Calculations on La6IrIn2 (space group P-62m) with r2SCAN yield a V/N of 31.6 A^3/atom.

With PET-OMAD-S (machine-learned potential), we obtain for InGaSeTe (space group Fmmm) (+0.75% uniaxial strain along [010]) a V/N of 26.9 A^3/atom.

Calculations on blue gold (AuIn2) (+1% [110] uniaxial strain) with PBE yield a V/N of 25.0 A^3/atom. Experiment gives unstrained AuIn2 (Fm-3m) a volume of 22.91 Å³/atom (diffraction).

Calculations on MgGa2Te4 (space group P-42m) with r2SCAN+rVV10 yield a V/N of 31.8 A^3/atom.

Calculations on CsSiPTe (space group C2) with r2SCAN+rVV10 yield a V/N of 32.4 A^3/atom.

With PBEsol, we obtain for SnCdGe2P4 (space group Cm) a V/N of 21.8 A^3/atom.

Calculations on AsNTeO7 (space group P3) with r2SCAN+D4 yield a V/N of 13.5 A^3/atom.

With PBEsol, we obtain for wurtzite boron nitride (+1.6% isotropic strain within the (11-20) plane) a V/N of 6.1 A^3/atom. Experiment gives unstrained BN (F-43m) a volume of 5.91 Å³/atom (diffraction).

Calculations on LiMgAs (space group F-43m) with MS2 yield a V/N of 19.5 A^3/atom.

Calculations on NaAlS2 (space group I-4m2) with r2SCAN yield a V/N of 20.3 A^3/atom.

With r2SCAN+U+rVV10, we obtain for CsCrO2 (space group Pna2_1) a V/N of 18.2 A^3/atom.

Calculations on CeAl4 (space group I4/mmm) with r2SCAN yield a V/N of 20.6 A^3/atom.

With r2SCAN, we obtain for GdHg3 (space group Pm-3m) a V/N of 24.4 A^3/atom.

Calculations on Hf2Fe3Ge (space group P6_3/mmc) with r2SCAN yield a V/N of 14.6 A^3/atom.

With PET-OMAD-S+D3(BJ) (machine-learned potential), we obtain for Be4TeSe3 (space group P-43m) a V/N of 17.6 A^3/atom.

With r2SCAN, we obtain for KNaRhH5 (space group Pmm2) a V/N of 13.2 A^3/atom.

Calculations on C2H12B10 (space group C2/m) with r2SCAN+rVV10 yield a V/N of 9.1 A^3/atom.

Calculations on Sr2NCl (space group R-3m) with PBEsol yield a V/N of 22.3 A^3/atom. Experimentally, it has a volume of 22.81 Å³/atom (diffraction).

With PBE, we obtain for LiPd (space group P-6m2) a V/N of 14.1 A^3/atom. As measured, it has a volume of 13.70 Å³/atom (diffraction).

Calculations on Li2LaPd (space group Cmcm) with r2SCAN yield a V/N of 22.1 A^3/atom.

Calculations on potassium sulfate (space group Pnma) with r2SCAN yield a V/N of 15.3 A^3/atom. As measured, K2SO4 (Pnma) has a volume of 15.17 Å³/atom (50 K, diffraction).

With HSE06, we obtain for NaLiAgSb (space group F-43m) a V/N of 20.2 A^3/atom.

Calculations on In3AlAs2P2 (space group Pmc21) with r2SCAN+rVV10 yield a V/N of 25.3 A^3/atom.

With r2SCAN, we obtain for TiRhCoAl (space group P4mm) a V/N of 13.1 A^3/atom.